First-principles data

- cubic AlCu$_{2}$Sc (space group #225): r2SCAN, quasi-harmonic to first order r2SCAN-calculated average linear thermal expansivity at T = 300 K 14.0 ×10⁻⁶ K⁻¹, mean α$_{L}$ (r²SCAN, 300–1000 K) 14.8 ×10⁻⁶ K⁻¹, mode-averaged Grüneisen parameter at 300 K calculated with the r²SCAN functional 1.84, isochoric temperature derivative of pressure at 300 K from r2SCAN 4.87 MPa/K
- L21 AlFeCo$_{2}$, -2% (001) biaxial strain: PBEsol+SOC near-Fermi-level density of states (DOS, window half-width ≈ 0.2 eV) 0.338 states/eV per atom, highest spin moment of any atom 2.680 Bohr magnetons, maximum on-site orbital magnetic moment (absolute value) 0.051 Bohr magnetons; vs lab value: CoFe0.5Al0.5 (Pm-3m): ordered moment = 2.68 μB (film, 10 nm, for Fe, 300 K, XMCD sum rules)
- triclinic GaBi$_{25}$O$_{39}$ (space group #1), native Ga interstitial (Ga$_\text{i}$), at the defect's most favorable μ limit: r2SCAN with HSE06 band edges (remark: further charges may be stable) defect formation energy at the valence band maximum (q = +3) -3.33 eV, defect formation energy at the valence band maximum (q = +2) -1.16 eV, defect formation energy at the valence band maximum (q = +1) 0.75 eV
- BeIn2Se4 (space group I-42m), at 300 K: r2SCAN+rVV10 frequency at 50% cumulative lattice thermal conductivity for 100 nm grains 46 cm-1, frequency at 90% cumulative lattice thermal conductivity for 100 nm grains 84 cm-1
- orthorhombic ordered Mo$_{0.5}$W$_{0.5}$Si$_{2}$ (space group #65): PBEsol volume 13.3 Å³ per atom
- Ca3N2 (space group C2/m): r2SCAN volume 18.9 Å³ per atom
- orthorhombic PbSCNCl (space group #62): r2SCAN electron effective mass m$_{e}$* along the b direction 1.2 m_0, electron mass parallel to the c-axis 2.0 m_0, m$_{e}$* along a 2.6 m_0
- BaNiSn2 (space group R-3m): r2SCAN bulk modulus B$_{0}$ 56 GPa
- rhombohedral Rb$_{2}$Sn(OH)$_{6}$ (rubidium hexahydroxostannate(IV)) (space group #148): r2SCAN volume 11.4 Å³ per atom
- rhombohedral AgKF$_{6}$ (space group #166), Hg-on-Ag substitution (Hg$_\text{Ag}$), 1/4 substitution: LDA (remark: doubtful: it includes the strain energy of another functional's geometry) substitution energy 0.47 eV
- tetragonal Ru$_{2}$HfSc (space group #123): r2SCAN volume 16.5 Å³ per atom
- rhombohedral UPa$_{6}$N$_{12}$ (space group #148): r2SCAN 6d-projected electron count per Pa site in the occupied bands 1.9, protactinium 6d band centre (filled states only, valence band top at zero) -2.85 eV, 5f-projected electron count per Pa site in the occupied bands 1.5, protactinium 5f band centre (filled states only, valence band top at zero) -1.24 eV, 6d-projected electron count per U site in the occupied bands 1.9, uranium 6d band centre (filled states only, valence band top at zero) -2.91 eV
- tetragonal NbCrMnO$_{6}$ (space group #102): r2SCAN+U 2p-projected electron count per O site in the occupied bands 4.9, oxygen 2p band centre (filled states only, valence band top at zero) -3.38 eV
- Mg3Cr2Al18 (space group Fd-3m), (110) surface, ending in half a plane of MgCr over 2 Al: r2SCAN local magnetic moment of the topmost Cr atoms 3.53 Bohr magnetons
- orthorhombic BiLi$_{2}$NaO$_{4}$ (space group #69): r2SCAN absorption edge at α = 10 μm⁻¹ 2.160 eV, reflectance at 589 nm 20.93 %, optical constant n at 589 nm 2.612, imaginary part of the refractive index at 589 nm 0.410, optical constant n at 193 nm 1.998, imaginary part of the refractive index at 193 nm 0.892
- monoclinic Be$_{2}$Ge$_{2}$AsP$_{3}$ (space group #5), O-on-P substitution (O$_\text{P}$), Wyckoff position 2b at (0, 0.78, 0.5): r2SCAN with HSE06 band edges number of unpaired electrons (q = +1) 0.00, number of unpaired electrons (q = 0) 1, number of unpaired electrons (q = -1) 0.00
- monoclinic Mg$_{3}$Sr$_{2}$Si$_{4}$ (space group #12): r2SCAN real relative permittivity (n² − k²) at 633 nm 11, dielectric loss factor ε″ at 633 nm wavelength 14
- junction between In$_{0.5625}$Ga$_{0.4375}$As$_{0.0625}$P$_{0.9375}$ and In$_{x}$Ga$_{1-x}$As (x = 0.625), (001) orientation, at the in-plane lattice constant of InP: HSE06+SOC conduction band offset E$_{c}$(In$_{0.625}$Ga$_{0.375}$As) − E$_{c}$(In$_{0.5625}$Ga$_{0.4375}$As$_{0.0625}$P$_{0.9375}$) -0.503 eV, valence band offset E$_{v}$(In$_{0.5625}$Ga$_{0.4375}$As$_{0.0625}$P$_{0.9375}$) − E$_{v}$(In$_{0.625}$Ga$_{0.375}$As) -0.284 eV, theoretical energy gap of In$_{0.5625}$Ga$_{0.4375}$As$_{0.0625}$P$_{0.9375}$ 1.322 eV, theoretical energy gap of In$_{0.625}$Ga$_{0.375}$As 0.536 eV
- monoclinic BiY$_{6}$Se$_{5}$(0 1 0) slab (space group #12), 18.4 Å slab: HSE06 theoretical band-gap energy 0.00 eV
- orthorhombic Co$_{7}$Fe (space group #71): r2SCAN iron electric field gradient (V$_{zz}$) -1.06 ×10²¹ V/m², electric field gradient asymmetry η at the iron nucleus 0.91
- triclinic Ba$_{4}$Ge$_{2}$Te$_{5}$Se$_{3}$ (space group #1): r2SCAN+rVV10 average electron effective mass 0.62 m_0
- monoclinic PtNi$_{2}$S$_{6}$ (space group #12): r2SCAN and r2SCAN+rVV10 highest infrared-active longitudinal optical mode frequency 379 cm-1
- zeolite Li-ABW (LiAlSiO$_{4}$·H$_{2}$O): r2SCAN+SOC hole-band spin splitting 0.00 meV, spin splitting of the conduction band 0.00 meV
- Si7C (space group P-43m), (310) surface: r2SCAN surface energy γ 1.27 J/m2